Reported measurements

formula & method & unit cell volume \\
\hline
Y4Al2O9 (P21/c, Z = 4, 293 K, diffraction) & experiment & 816.3 Å³, or 13.60 Å³ per atom \\
SnO (P4/nmm, 4 atoms per cell, diffraction) & experiment & 69.85 Å³, or 17.46 Å³ per atom \\
Tb(OH)3 (hexagonal, P63/m, Z = 2) & experiment & 121.9 Å³, or 8.71 Å³ per atom \\
YSi2 (AlB2 type, P6/mmm, 3 atoms per cell) & experiment & 53.14 Å³, or 17.71 Å³ per atom \\
C2H4ON8 (P-1, Z = 4, 298 K, diffraction) & experiment & 558.3 Å³, or 9.30 Å³ per atom \\
C11H8NO (P-1, 42 atoms per cell, 123 K, diffraction) & experiment & 381.5 Å³, or 9.08 Å³ per atom \\
Ni3Sb4O6F6 (I-43m, 38 atoms per cell, 293 K, diffraction) & experiment & 527.1 Å³, or 13.87 Å³ per atom \\
Ca2Ta2O7 (pyrochlore, Fd-3m, 88 atoms per cell) & experiment & 1131 Å³, or 12.86 Å³ per atom \\